Calculated properties

Mg(Al$_{0.25}$Rh$_{0.75}$)$_2$O$_4$ (space group Fd$\bar{3}$m, No. 227), configurationally random alloy by DFT (r2SCAN) => volume per atom 10.7 Å^3/atom
orthorhombic C$_2$Ca$_3$SeSi (space group Cmmm, No. 65) by HISS (remark: doubtful: the cell and its end members may not have kept one structure) => mixing energy relative to Ca$_3$SeC$_3$ and Ca$_3$SeSi$_3$ in the Cmmm structure 342.0 meV atom⁻¹
inverse Heusler AlCoMn$_2$, +1.8% shear strain between [110] and [001] by hybrid DFT (HSE06) (remark: doubtful) => theoretical band gap E$_g$ 0.00 eV
monoclinic Pd$_2$Te$_4$V (space group C2/m, No. 12) by DFT (r2SCAN) => product of resistivity and electron mean free path along the least favourable axis 34.0 ×10⁻¹⁶ Ω m²
triclinic Ag$_2$CdGa$_2$S$_8$Zn$_3$ (space group P1, No. 1), Ag monovacancy, site 1a at 0 0 0 by r2SCAN with HSE06 band edges (remark: further charges may be stable) => photoluminescence linewidth at 300 K for recombination of a conduction-band electron with the defect in charge state 0 0.50 eV
tetragonal Rh$_2$Si$_2$Y (space group P4/nmm, No. 129) by DFT (r2SCAN) (remark: metallic, and in good metals electrons carry most of the heat) => B/G 2.84, longitudinal speed of sound 5.90 km s⁻¹, v$_t$ 2.89 km s⁻¹, Debye velocity 3.24 km s⁻¹, Debye temperature 380 K, minimal lattice thermal conductivity (k$_{min}$) 1.0 W m⁻¹ K⁻¹
monoclinic C$_3$P$_3$Ti$_4$W$_2$ (space group C2/c, No. 15) by DFT (r2SCAN) => average Bader volume per Ti atom 8.5 Å^3, average Bader volume per W atom 12.9 Å^3, average Bader volume per C atom 11.8 Å^3, average Bader volume per P atom 18.2 Å^3
Fm-3m LiBr(110) on Cmc21 Ag2GeS3(100) by r2SCAN+rVV10 => interface separation energy 0.281 J/m^2, shortest interatomic distance across the interface 2.55 angstrom, interface dipole potential 0.134 eV
monoclinic CPd$_2$Y$_6$ (space group P2$_1$/c, No. 14) by DFT (r2SCAN) => volume per atom 25.0 Å^3/atom
monoclinic CoMnNi$_2$Pt$_2$ (0 0 1) (space group P2/m, No. 10), 6.3 Å film by DFT (LDA) => work function 5.39 eV
triclinic CaFeO$_{14}$P$_4$V (space group P1, No. 1) by r2SCAN+U and HSE06 (remark: signs depend on the cell's orientation) => piezoelectric strain coefficient d$_{21}$ 0.2 pC/N, piezoelectric strain coefficient d$_{22}$ 1.2 pC/N, piezoelectric strain coefficient d$_{23}$ 0.3 pC/N, piezoelectric strain coefficient d$_{24}$ -4.4 pC/N, piezoelectric strain coefficient d$_{25}$ -0.1 pC/N, piezoelectric strain coefficient d$_{26}$ -3.0 pC/N
FeB-type lanthanum monosilicide by DFT (r2SCAN) => zero-point volume expansion 0.41 % of volume, equilibrium volume at 300 K 26.17 Å^3/atom, ρ(300 K) 5.30 g/cm3, static bulk modulus 70 GPa, volumetric elastic modulus at 0 K 69 GPa, volumetric elastic modulus at 300 K 68 GPa [measured: volume 25.16 Å³/atom (diffraction), density 5.386 g/cm³ (orthorhombic, X-ray density)]
antiferroelectric orthorhombic lead hafnate by HSEsol => bulk modulus K 142 GPa [measured: bulk modulus 142 GPa (orthorhombic perovskite)]
tetragonal AsCa$_2$Ga$_3$Pt$_4$ (space group P$\bar{4}$m2, No. 115) by DFT (r2SCAN) => product of resistivity and electron mean free path along the least favourable axis 91.6 ×10⁻¹⁶ Ω m²
CaBi2FeO6 (space group R3) by r2SCAN+U => energy offset ΔE to the next same-spin valence band 0.19 eV
stibnite Sb2S3 (space group Pnma), N on S's site, site 4c at 0.38 0.25 0.56, in the growth that favours it most by r2SCAN+rVV10 with HSE06 band edges => E$_{form}$ (E$_F$ at midgap) 2.31 eV
tetragonal Pd$_5$Ru$_4$ (space group I4/mmm, No. 139) by DFT-PBEsol => bulk modulus K 252 GPa
BaCaPb (space group Pnma), electrons by HSE06 with spin–orbit coupling => maximum PF/τ at 300 K with a Seebeck coefficient of at least 100 μV/K in magnitude 3.4 ×10¹⁰ W/(m K² s), maximum PF/τ at 600 K with a Seebeck coefficient of at least 100 μV/K in magnitude 9.5 ×10¹⁰ W/(m K² s)
Mg3Te2Se (space group Cc) by r2SCAN+rVV10 and r2SCAN => C11 66.2 GPa, C12 32.8 GPa, C13 28.2 GPa, C22 66.0 GPa, C23 28.5 GPa, C33 70.0 GPa
monoclinic Cl$_2$FeH$_4$O$_2$ (space group C2/m, No. 12), +1.5% uniaxial strain along [001] by vdW-DF-cx => magnetization M 0.44 μ_B/atom [measured: unstrained Cl2FeH4O2 (C2/m): saturation moment per atom 0.4722 μB (in a saturating field, 4 K, static-field magnetization)]
tetragonal NaRbS (space group P4/nmm, No. 129) by r2SCAN+rVV10 => valence-band separation E$_{v1}$ − E$_{v2}$ 0.00 eV
trigonal Br$_6$LaRbSn (space group P312, No. 149) by HSE03 => theoretical band gap E$_g$ 4.08 eV
orthorhombic ordered In$_{0.5}$Ga$_{0.5}$Sn$_2$ (space group Immm, No. 71) by DFT (r2SCAN) => σ$_{abs}$/V for a small spherical nanoparticle in water at λ = 400–700 nm 4.9 μm²/μm³, σ$_{abs}$/V for a small spherical nanoparticle in water at λ = 700–1350 nm 1.3 μm²/μm³
orthorhombic BNiV (1 3 1) (space group Cmcm, No. 63), no spin by DFT (r2SCAN) => surface formation energy 3.01 J/m^2